According to r²SCAN+U, Sr3CuMnO6 [C2/c] has a formation energy relative to the convex hull of 16 meV atom⁻¹ and a density ρ of 5.46 g/cm^3.
According to r²SCAN+rVV10, As3LaSr3 [#198] has a formation energy relative to the convex hull of 0.0 meV atom⁻¹, a cohesive energy E_c of 4.26 eV/atom and a density ρ of 5.06 g/cm^3.
At the r²SCAN+rVV10 level, Br3KNaRb [#11] shows a formation energy relative to the convex hull of 30 meV atom⁻¹, a cohesive energy E_c of 3.11 eV/atom and a density ρ of 3.16 g/cm^3.
At the r2SCAN level, Ba2N2Zn [#139] shows a formation energy relative to the convex hull of 0.0 meV atom⁻¹, a cohesive energy E_c of 3.64 eV/atom and a density ρ of 5.43 g/cm^3.
At the r²SCAN+rVV10 level, C15H14AuCl2NS2 [C2/c] shows a formation energy relative to the convex hull of 177 meV atom⁻¹, a cohesive energy E_c of 4.80 eV/atom, a density ρ of 2.29 g/cm^3 and a SOC-corrected formation energy of -0.070 eV/atom.
At the r2SCAN level, H6Rb4Zn [#8] shows a formation energy relative to the convex hull of 55 meV atom⁻¹, a cohesive energy E_c of 1.93 eV/atom and a density ρ of 2.74 g/cm^3.
At the r²SCAN+U level, Cl6InTlU [#163] shows a formation energy relative to the convex hull of 76 meV atom⁻¹ and a density ρ of 4.01 g/cm^3.
At the r2SCAN level, BiMgO12P3Ti [#161] shows a formation energy relative to the convex hull of 102 meV atom⁻¹, a cohesive energy E_c of 5.41 eV/atom, a density ρ of 4.22 g/cm^3 and a SOC-corrected formation energy of -2.442 eV/atom.
In experiments on HfTiO4 (Pbcn), the density is 7.21 g/cm³. In experiments on HfTiO4 (orthorhombic alpha-PbO2 type, disordered, Pbcn), the formation enthalpy is -2034 kJ/mol (powder, 298 K, oxide-melt solution calorimetry with tabulated oxide enthalpies). According to r2SCAN, hafnium titanate (HfTiO4) [#88] has a formation energy relative to the convex hull of 19 meV atom⁻¹, a cohesive energy E_c of 7.28 eV/atom, a density ρ of 7.57 g/cm^3 and a SOC-corrected formation energy of -3.542 eV/atom.
According to r²SCAN+rVV10, Cu3Ga3Se2Te4 [#9] has a formation energy relative to the convex hull of 17 meV atom⁻¹, a cohesive energy E_c of 3.46 eV/atom, a density ρ of 5.90 g/cm^3 and a SOC-corrected formation energy of -0.377 eV/atom.
At the r2SCAN level, K2Na3AuO4 [C2/m] shows a formation energy relative to the convex hull of 4 meV atom⁻¹, a cohesive energy E_c of 3.20 eV/atom, a density ρ of 4.10 g/cm^3 and a SOC-corrected formation energy of -1.241 eV/atom.
At the r2SCAN level, AlF6Sc [#148] shows a formation energy relative to the convex hull of 0.0 meV atom⁻¹, a cohesive energy E_c of 5.68 eV/atom and a density ρ of 2.96 g/cm^3.
At the r²SCAN+rVV10 level, Ag2CaGeSe4 [#23] shows a formation energy relative to the convex hull of 45 meV atom⁻¹, a cohesive energy E_c of 3.64 eV/atom and a density ρ of 5.49 g/cm^3.
At the r²SCAN+U level, Mn2SnF8 [C2/m] shows a formation energy relative to the convex hull of 44 meV atom⁻¹, a density ρ of 4.54 g/cm^3 and a SOC-corrected formation energy of -2.831 eV/atom.
According to r2SCAN, O12PuTb6 [#148] (remark: 4f levels left out) has a formation energy relative to the convex hull of 0.0 meV atom⁻¹, a density ρ of 8.57 g/cm^3 and a net magnetic moment excluding 4f moments of 2 μB per formula unit.
According to r²SCAN+U, Ca2CrO7P [#8] has a formation energy relative to the convex hull of 98 meV atom⁻¹ and a density ρ of 3.01 g/cm^3.
According to r²SCAN+rVV10, CdC2O2N2H6I2 [P-1] has a formation energy relative to the convex hull of 87 meV atom⁻¹, a cohesive energy E_c of 3.86 eV/atom, a density ρ of 3.37 g/cm^3 and a SOC-corrected formation energy of -0.596 eV/atom.
According to r²SCAN+rVV10, ClHHgO4 [#57] has a formation energy relative to the convex hull of 131 meV atom⁻¹, a cohesive energy E_c of 2.63 eV/atom, a density ρ of 5.33 g/cm^3 and a SOC-corrected formation energy of -0.374 eV/atom.
At the r²SCAN+rVV10 level, AgBr6CsOs [#149] shows a formation energy relative to the convex hull of 97 meV atom⁻¹, a cohesive energy E_c of 3.01 eV/atom, a density ρ of 4.58 g/cm^3 and a SOC-corrected formation energy of -0.636 eV/atom.
According to r²SCAN+rVV10, Ca6CeTe8 [#225] has a formation energy relative to the convex hull of 59 meV atom⁻¹, a cohesive energy E_c of 4.30 eV/atom, a density ρ of 4.59 g/cm^3 and a SOC-corrected formation energy of -1.782 eV/atom.
At the r²SCAN+U level, Fe2O24P6SnTi3 [#1] shows a formation energy relative to the convex hull of 30 meV atom⁻¹, a density ρ of 3.48 g/cm^3 and a SOC-corrected formation energy of -2.561 eV/atom.
According to r2SCAN, LiN2NaO6 [#15] has a formation energy relative to the convex hull of 30 meV atom⁻¹, a cohesive energy E_c of 3.91 eV/atom and a density ρ of 2.28 g/cm^3.
According to r²SCAN+rVV10, PbSe2 [Pnnm] has a formation energy relative to the convex hull of 107 meV atom⁻¹, a cohesive energy E_c of 3.17 eV/atom, a density ρ of 6.49 g/cm^3 and a SOC-corrected formation energy of -0.275 eV/atom.
At the r²SCAN+rVV10 level, C16H16Au2Cl4CuN10 [#12] shows a formation energy relative to the convex hull of 392 meV atom⁻¹, a cohesive energy E_c of 4.57 eV/atom, a density ρ of 2.45 g/cm^3 and a SOC-corrected formation energy of 0.035 eV/atom.